First-principles data

Compound & Space group & Case & Theory & Remark & Result & expt. \\
\hline
GeInSbSe & P3m1, no. 156 & on the lattice of GeGaSbSe & r²SCAN+D3(BJ) & - & lowest optical phonon frequency at Γ (imaginary shown as negative) 40.30 1/cm & - \\
monoclinic zirconia & P21/c, no. 14 & pair made of an oxygen vacancy and a magnesium substitutional on zirconium & DFT-HSE06 & the host may rearrange around Mg_Zr–v_O(+2); shallow levels aren't counted & highest charge state in which the defect is stable 2 e & - \\
PbCu2O2 & C2/c, no. 15 & - & DFT-r2SCAN & - & calculated minimum direct energy gap 0.99 eV; calculated band gap with SOC 0.75 eV & band gap 1.7 eV (powder, optical measurement) \\
SrFe3O(PO4)3 & P21/m, no. 11 & (100) face, outermost layer O, subsurface 2 O, from the bulk band edges & DFT-HSE06 & - & surface IP 8.48 eV & - \\
NiAg8In5 & Amm2, no. 38 & at 20 GPa & DFT-r2SCAN & - & density of states within about 0.4 eV of the Fermi energy 0.288 states/eV per atom & - \\
CaIr2Ga2 & I4/mmm, no. 139 & - & DFT-r2SCAN & - & heat of formation -0.61 eV per atom & - \\
MgTiRh & P4/nmm & - & DFT-r2SCAN & - & PDOS(E_F) of titanium 3d orbitals per eV per atom of Ti 0.90; PDOS(E_F) of rhodium 4d orbitals per eV per atom of Rh 0.22 & - \\
Ti3W(PO4)6 & R3, no. 146 & - & DFT-r2SCAN & - & energy above the ground-state hull 2 meV per atom; cohesive energy (E_coh) 5.90 eV per atom; mass density 3.25 g/cm³; SOC-corrected formation energy -2.643 eV per atom & - \\
SrAu2 & Imma & - & DFT-r2SCAN & - & average second-order on-site IFC of Sr atoms 58 N/m; average second-order on-site IFC of Au atoms 71 N/m & - \\
B2 CoGa & Pm-3m & -1% uniaxial strain along [001] & LAK & doubtful: the average over energy may be far from the value at the Fermi level itself, and can even change the other way & density of states within about 0.2 eV of the Fermi energy 0.586 states/eV per atom; average band velocity magnitude at E_F 2.432 10⁵ m/s & - \\
Ba3Au4Si4 & C2/m & - & DFT-r2SCAN & - & stiffness matrix element C11 114 GPa; stiffness matrix element C12 51.8 GPa; stiffness matrix element C13 48.8 GPa; stiffness matrix element C22 120 GPa; stiffness matrix element C23 47.8 GPa; stiffness matrix element C33 79.1 GPa & - \\
RhIrPt6 & P4/mmm, no. 123 & - & DFT-r2SCAN & - & bare intraband plasma frequency ħω_p 7.22 eV; lowest of the three principal unscreened plasma energies 6.76 eV; localised surface plasmon Q factor (−ε_1/ε_2) for 633 nm light 1.1; solar energy absorption of an opaque layer 18 %; T_vis of a 10 nm film 15 %; width of the photon-energy range with hyperbolic dispersion 0.00 eV & - \\
Li2Cr3WO8 & Cc, no. 9 & - & r²SCAN+U & - & effective electron mass at 20° to the a* axis 7.1 m₀; electron effective mass at 11° from [10−1] 11 m₀; b-axis electron effective mass 18 m₀ & - \\
YRh6Si4 & P-6m2, no. 187 & - & DFT-r2SCAN & metallic, and in good metals electrons carry most of the heat & B/G 2.24; v_l 6.39 km/s; v_t 3.38 km/s; mean sound velocity v_m 3.78 km/s; Debye temperature θ_D 463 K; theoretical minimum κ_L 1.2 W/(m K) & - \\
Na2GeP2 & Ibam & - & DFT-r2SCAN & - & electron band mass 0.74 m₀ & - \\
Ru3Co2Al5 & R-3m, no. 166 & at 6 GPa & DFT-PBEsol & - & density of states within about 0.2 eV of the Fermi energy 0.645 states/eV per atom & - \\
ZrSe4 & P-1, no. 2 & - & r²SCAN+rVV10 & - & net magnetization 0.00 Bohr magnetons per atom & - \\
Ag2B2SeS3 & C2 & - & DFT-r2SCAN & - & bulk modulus 90 GPa & - \\
Ba2YPd4Sn3 & P-4m2, no. 115 & - & DFT-r2SCAN & - & bare intraband plasma frequency ħω_p 3.15 eV; lowest of the three principal unscreened plasma energies 1.69 eV; lowest plasmon energy ħω_pl 11.70 eV; localised surface plasmon Q factor (−ε_1/ε_2) for 633 nm light 0.32; solar energy absorption of an opaque layer 45 %; T_vis of a 10 nm film 41 % & - \\
BaPtCl6 & C2/c & self-trapped electron & r²SCAN+rVV10 & - & polaron self-trapping energy 0.52 eV; energy level below the conduction band minimum 1.39 eV; lattice distortion energy 0.87 eV & - \\
Ca2La3 & R-3m, no. 166 & - & DFT-r2SCAN & - & logarithmic derivative of the magnetic moment with respect to volume 1.58; bulk modulus B 20.2 GPa & - \\
CsYVBr6 & P312, no. 149 & - & r²SCAN+U+rVV10 & - & magnetization 0.10 T & - \\
CaMn2GeN4 & P3121, no. 152 & - & DFT-r2SCAN & - & volume per atom 12.3 Å³/atom & - \\
α-quartz silica & P3221, no. 154 & interstitial fluorine & DFT-HSE06 & - & ZPL of the conduction-band-to-defect transition (initial charge state 0) 5.77 eV; relaxation energy E_rel (electron capture, initial charge 0) 1.94 eV; average phonon energy for electron capture in charge state 0 83 meV; classical nonradiative multiphonon (NMP) barrier for electron capture in charge state 0 1.90 eV; photoluminescence peak energy for radiative recombination of a conduction-band electron with the defect in charge state 0 3.84 eV; emission FWHM at room temperature for electron capture in charge state 0 0.98 eV & - \\